Computed values

1. InGaPAs (P3m1): DFT (PBEsol) (remark: without LO-TO splitting) highest-frequency Γ mode without LO–TO splitting 338 cm-1
2. TaRhW2 (P4/mmm): r2SCAN meta-GGA (remark: without LO-TO splitting) highest-frequency Γ mode without LO–TO splitting 220 cm-1
3. YAl2N3 (P-3m1): DFT (PBEsol) (remark: without LO-TO splitting) highest-frequency Γ mode without LO–TO splitting 712 cm-1
4. hexagonal lithium peroxide, (11-20) biaxial strain, ε = -1.5%: DFT (PBEsol) (remark: without LO-TO splitting) highest-frequency Γ mode without LO–TO splitting 838 cm-1 [measured: unstrained LiO (P63/mmc): highest zone-centre phonon 790 cm⁻¹ (powder, Raman)]
5. vacancy-ordered double perovskite rubidium hexabromopalladate: DFT (PBEsol) (remark: without LO-TO splitting) highest-frequency Γ mode without LO–TO splitting 260 cm-1
6. CsHgSbSe3 (Cmc21): r²SCAN+rVV10 (remark: without LO-TO splitting) highest-frequency Γ mode without LO–TO splitting 216 cm-1
7. AgNiSn2 intermetallic (P-3m1): MACE-MPA-0 (machine-learned potential) (remark: without LO-TO splitting) highest-frequency Γ mode without LO–TO splitting 182 cm-1
8. Hg2MoO8Te2 (C2/c): HSE06 hybrid DFT (remark: without LO-TO splitting) highest-frequency Γ mode without LO–TO splitting 1002 cm-1
9. ordered InP0.5Sb0.5 (P-4m2): DFT (PBEsol) (remark: without LO-TO splitting) highest-frequency Γ mode without LO–TO splitting 278 cm-1
10. KGaGe (potassium gallium germanide) (P6_3/mmc): r²SCAN+rVV10 (remark: without LO-TO splitting) highest-frequency Γ mode without LO–TO splitting 277 cm-1
11. LaYLu2O6 (lanthanum yttrium lutetium oxide) (R32): MACE-MPA-0 (machine-learned potential) (remark: without LO-TO splitting) highest-frequency Γ mode without LO–TO splitting 635 cm-1
12. Al2CGe (P6_3/mmc): r2SCAN meta-GGA (remark: without LO-TO splitting) highest-frequency Γ mode without LO–TO splitting 622 cm-1
13. B2 RuTi (Pm-3m), pressurized to 3 GPa: r2SCAN meta-GGA (remark: without LO-TO splitting) highest-frequency Γ mode without LO–TO splitting 236 cm-1
14. Ba2SnTiO6 (Pmm2): SevenNet-l3i5 (machine-learned potential) (remark: without LO-TO splitting) highest-frequency Γ mode without LO–TO splitting 653 cm-1
15. CoTe (P63/mmc): DFT (PBE) (remark: without LO-TO splitting) highest-frequency Γ mode without LO–TO splitting 206 cm-1
16. NaZnF3 (Pnma): r2SCAN meta-GGA (remark: without LO-TO splitting) highest-frequency Γ mode without LO–TO splitting 509 cm-1
17. c-boron nitride, under biaxial strain of -4.5% in the (001) plane, other dimensions fixed: PBE+D3(BJ) (remark: without LO-TO splitting) highest-frequency Γ mode without LO–TO splitting 1170 cm-1 [measured: unstrained BN (zinc blende, F-43m): highest zone-centre phonon 1055 cm⁻¹ (UV Raman)]
18. L10 AuCu, under biaxial strain of +1.5% in the (001) plane, other dimensions fixed: PET-OMat-S (machine-learned potential) (remark: without LO-TO splitting) highest-frequency Γ mode without LO–TO splitting 173 cm-1
19. AgScS2 (silver scandium sulfide) (R-3m): MACE-MPA-0 (machine-learned potential) (remark: without LO-TO splitting) highest-frequency Γ mode without LO–TO splitting 287 cm-1
20. Lu4Nb2O11 (lutetium niobium oxide) (R32): r2SCAN meta-GGA (remark: without LO-TO splitting) highest-frequency Γ mode without LO–TO splitting 903 cm-1
21. ordered In0.75Al0.25P (P-4m2): DFT (PBEsol) (remark: without LO-TO splitting) highest-frequency Γ mode without LO–TO splitting 406 cm-1
22. CrB-type calcium monosilicide (Cmcm), (001) biaxial strain, ε = +1.6%: r2SCAN meta-GGA (remark: without LO-TO splitting) highest-frequency Γ mode without LO–TO splitting 380 cm-1 [measured: CaSi (Cmcm): highest zone-centre phonon 355.9 cm⁻¹ (film, micro-Raman at room temperature)]
23. CsGaO2 (cesium gallium oxide) (Cmmm): r2SCAN meta-GGA (remark: without LO-TO splitting) highest-frequency Γ mode without LO–TO splitting 870 cm-1
24. BrI2La (Cmcm): r²SCAN+rVV10 (remark: without LO-TO splitting) highest-frequency Γ mode without LO–TO splitting 163 cm-1